First-principles data

When GeSn6C (P3m1) is calculated with revTPSS (remark: doubtful: it includes the strain energy of another functional's geometry), the ΔHf is 0.43 eV/atom. When AlTa3B4 (Pmmm) is calculated with r2SCAN, the EFG tensor eigenvalue Vzz for Al is -0.30 ×10²¹ V/m², the EFG asymmetry parameter η at the Al site is 0.81, the Al quadrupolar coupling constant CQ (absolute value) is 1.08 MHz and the frequency of the uppermost Al NQR line is 0.294 MHz. When Al6(BO3)5F3 (P63/m) (at 600 K) is calculated with r2SCAN, the grain-interior phonon thermal conductivity parallel to a at 100 nm grain size is 4.4 W/mK, the single-grain lattice thermal conductivity κl (b axis, 100 nm grain) is 4.4 W/mK and the intragrain lattice thermal conductivity along c for a grain size of 100 nm is 8.5 W/mK. When Si2N2O (Cmc21) is calculated with LDA, the theoretical minimum vertical band gap is 4.970 eV. We ran r²SCAN, at 300 K with vibrations on Cu3Mn (Pm-3m) and found that its r2SCAN volume at 300 K including vibrational effects is 12.59 Å3/atom. When Sc2Pd2HgAu (Amm2) is calculated with WC, the ΔHf is -0.82 eV/atom. We ran r²SCAN+rVV10 with HSE06 band edges on a hexagonal BN(0001)/tetragonal CuAlS2(110) heterostructure, coincidence cell 2 and found that its VBO (BN − CuAlS2) is -0.112 eV and its CBO (BN − CuAlS2) is 2.27 eV. When Ga2Se2Te (I41md) (-0.5% biaxial strain in the (100) plane) is calculated with r2SCAN, the V/N is 28.9 Å3/atom. In the lab, unstrained Ga2Se2Te (I41md) shows a volume of 28.26 Å³/atom (diffraction). When the (110) face of B1 CaSe (CaSe-terminated, with CaSe beneath) is calculated with r²SCAN+rVV10, the outward relaxation of surface Ca atoms relative to the slab center is -0.19 Å and the outward relaxation of surface Se atoms relative to the slab center is 0.04 Å. When InGeSbSe4 (R3m) is calculated with r²SCAN+rVV10, the min. optical phonon freq. at Γ (imag. as negative) is 36.84 cm-1. When PtPd3Si4 (Pm) is calculated with r2SCAN, the compression modulus is 169 GPa. We ran r2SCAN on CrMn4Co10Ga5 (R-3m) and found that its EFG tensor eigenvalue Vzz for Cr is 0.55 ×10²¹ V/m², its EFG asymmetry parameter η at the Cr site is 0.00, its Cr quadrupolar coupling constant CQ (absolute value) is 2.00 MHz and its frequency of the uppermost Cr NQR line is 1.00 MHz. We ran HSE06 on ReTe2 (P63/mmc) (remark: doubtful: it includes the strain energy of another functional's geometry) and found that its ΔHf is 0.13 eV/atom. We ran r2SCAN on Th2S3-type Ti2O3 and found that its V/N is 9.0 Å3/atom. In experiments on Ti2O3 (R-3c), the volume is 10.53 Å³/atom (diffraction). When Mg4N2S (Cmcm) is calculated with r²SCAN+SOC, the r2SCAN band gap with spin-orbit coupling is 2.00 eV. When Sr5GdYAl(BO3)6 (P1) is calculated with r2SCAN, the V/N is 12.1 Å3/atom.